Calculated properties

Crystal	Space group	Case	experiment	Method	Result
CaZn2As2	P-3m1	-	-	PET-OMAD-S (machine-learned potential)	lowest optical phonon at the zone centre (negative if imaginary) 71.11 cm⁻¹; mean linear thermal expansion coefficient at 300 K 15.83 10⁻⁶/K; thermal expansion coefficient across the c axis at 300 K 9.238 10⁻⁶/K; thermal expansion coefficient along the c axis at 300 K 29.01 10⁻⁶/K; mean Grüneisen parameter at 300 K 1.508; heat capacity at constant pressure at 300 K 121.55 J/(mol K)
wurtzite InN	P63mc	at 6 GPa	InN (P63mc) at ambient pressure: linear thermal expansion coefficient 3.8 10⁻⁶/K (in the basal plane, 295 K), linear thermal expansion coefficient 3 10⁻⁶/K (along c); InN (wurtzite, P63mc) at ambient pressure: linear thermal expansion coefficient 3.8 10⁻⁶/K (298 K), heat capacity 41.74 J/(mol K) (300 K, calorimetry)	PET-OMAD-S (machine-learned potential)	lowest optical phonon at the zone centre (negative if imaginary) 76.39 cm⁻¹; mean linear thermal expansion coefficient at 300 K 2.809 10⁻⁶/K; thermal expansion coefficient across the c axis at 300 K 0.328 10⁻⁶/K; thermal expansion coefficient along the c axis at 300 K 7.772 10⁻⁶/K; mean Grüneisen parameter at 300 K 0.623; heat capacity at constant pressure at 300 K 38.46 J/(mol K)
cubic BaSnO3	Pm-3m	under an applied pressure of 10 GPa	BaSnO3 (Pm-3m) at ambient pressure: linear thermal expansion coefficient 9.3 10⁻⁶/K (polycrystal, 95% dense, 300 to 1773 K)	PET-OMAD-S (machine-learned potential)	lowest optical phonon at the zone centre (negative if imaginary) 140.5 cm⁻¹; mean linear thermal expansion coefficient at 300 K 6.027 10⁻⁶/K; mean Grüneisen parameter at 300 K 1.367; heat capacity at constant pressure at 300 K 102.25 J/(mol K); entropy at 298.15 K 117.85 J/(mol K)
SrZnAsF	P4/nmm	-	-	DFT-PBEsol	lowest optical phonon at the zone centre (negative if imaginary) 74.59 cm⁻¹; mean linear thermal expansion coefficient at 300 K 16.63 10⁻⁶/K; mean Grüneisen parameter at 300 K 1.408; heat capacity at constant pressure at 300 K 96.00 J/(mol K); entropy at 298.15 K 136.56 J/(mol K)
pyrite-type NiAs2	-	-	-	DFT-PBEsol	lowest optical phonon at the zone centre (negative if imaginary) 103.3 cm⁻¹; mean linear thermal expansion coefficient at 300 K 9.627 10⁻⁶/K; mean Grüneisen parameter at 300 K 1.555; heat capacity at constant pressure at 300 K 70.56 J/(mol K); entropy at 298.15 K 87.36 J/(mol K)
B3N2As	I-4m2	-	-	DFT-PBEsol	lowest optical phonon at the zone centre (negative if imaginary) 256.7 cm⁻¹; mean linear thermal expansion coefficient at 300 K 3.360 10⁻⁶/K; thermal expansion coefficient across the c axis at 300 K 3.363 10⁻⁶/K; thermal expansion coefficient along the c axis at 300 K 3.352 10⁻⁶/K; mean Grüneisen parameter at 300 K 0.982; heat capacity at constant pressure at 300 K 77.22 J/(mol K)
cubic BaF2	-	-	Grüneisen parameter 1.797 (fluorite, 298 K), heat capacity 71.1 J/(mol K) (300.7 K), standard entropy 23.03 cal/(mol K) (298 K)	DFT (LDA)	lowest optical phonon at the zone centre (negative if imaginary) 201.8 cm⁻¹; mean linear thermal expansion coefficient at 300 K 15.05 10⁻⁶/K; mean Grüneisen parameter at 300 K 1.578; heat capacity at constant pressure at 300 K 70.56 J/(mol K); entropy at 298.15 K 91.23 J/(mol K)
nickeline (NiAs)	P63/mmc	-	-	DFT-PBEsol	lowest optical phonon at the zone centre (negative if imaginary) 116.0 cm⁻¹; mean linear thermal expansion coefficient at 300 K 12.12 10⁻⁶/K; thermal expansion coefficient across the c axis at 300 K 10.74 10⁻⁶/K; thermal expansion coefficient along the c axis at 300 K 14.87 10⁻⁶/K; mean Grüneisen parameter at 300 K 1.970; heat capacity at constant pressure at 300 K 48.74 J/(mol K)